Simulation summary

Task: estimate the rVV10 result for tetradymite Bi2Te2S (applied [11-20]–[0001] shear of +1.2%) (remark: without LO-TO splitting).
Answer: highest zone-center phonon 183 cm-1

Q: What does r2SCAN+U give for CoNd2BaO5 (Immm, orthorhombic) (remark: has imaginary modes; without LO-TO splitting)?
A: The highest zone-center phonon is 711 cm-1.

Task: estimate the PET-OMAD-S (machine-learned potential) result for Zn3MgSe3Te (P3m1, trigonal) (ε_biax = +0.5% in the (11-20) plane) (remark: without LO-TO splitting).
Answer: highest zone-center phonon 296 cm-1

Task: estimate the PET-OMat-S (machine-learned potential) result for ZrNiCu2O4 (P2/m, monoclinic) (remark: without LO-TO splitting).
Answer: highest zone-center phonon 687 cm-1

Q: What does GGA-PBEsol give for In3CuAs2Se2 (P-4m2, tetragonal) (remark: without LO-TO splitting)?
A: The highest zone-center phonon is 223 cm-1.

Q: What does PET-MAD-S 1.6+D3(BJ) (machine-learned potential) give for Mg3HgS3Te (P3m1, trigonal) (remark: without LO-TO splitting)?
A: The highest zone-center phonon is 391 cm-1.

Task: estimate the r²SCAN result for Pb5ZnSe6 (C2/m, monoclinic) (remark: without LO-TO splitting).
Answer: highest zone-center phonon 160 cm-1

Task: estimate the SOGGA result for MgFeO2 (P4/mmm) (remark: without LO-TO splitting).
Answer: highest zone-center phonon 458 cm-1

Task: estimate the BEEF-vdW result for 1T-NbTe2 (remark: without LO-TO splitting).
Answer: highest zone-center phonon 254 cm-1
Experiment gives NbTe2 (monoclinic distorted 1T, C2/m) a highest zone-centre phonon of 254.1 cm⁻¹ (Raman spectroscopy).

Task: estimate the r2SCAN+U result for OsCoBaO6 (P312, trigonal) (remark: without LO-TO splitting).
Answer: highest zone-center phonon 778 cm-1

Task: estimate the r²SCAN result for Sc6Pd7Al16 (Fm-3m) (remark: without LO-TO splitting).
Answer: highest zone-center phonon 371 cm-1

Task: estimate the SCAN result for gray tin (Sn) (remark: without LO-TO splitting).
Answer: highest zone-center phonon 182 cm-1
As measured, Sn (diamond cubic (alpha-Sn), Fd-3m) has a highest zone-centre phonon of 198 cm⁻¹ (film, 300 K, Raman spectroscopy).

Q: What does HSE give for Al3GaBAs5 (R3m, rhombohedral) (-2.25% biaxial strain parallel to (0001), zero out-of-plane strain) (remark: without LO-TO splitting)?
A: The highest zone-center phonon is 668 cm-1.

Task: estimate the r2SCAN+rVV10 result for SnTiO3 (P21/m) (remark: without LO-TO splitting).
Answer: highest zone-center phonon 793 cm-1
In the lab, SnTiO3 (R-3) shows a highest zone-centre phonon of 706 cm⁻¹ (powder, 300 K, Raman).

Q: What does r²SCAN give for MoIn2O6 (P4_2/mnm, tetragonal) (remark: without LO-TO splitting)?
A: The highest zone-center phonon is 811 cm-1.

Task: estimate the r2SCAN+rVV10 result for C3H10Mn2N2Se2 (Cmc2_1, orthorhombic) (remark: without LO-TO splitting).
Answer: highest zone-center phonon 3371 cm-1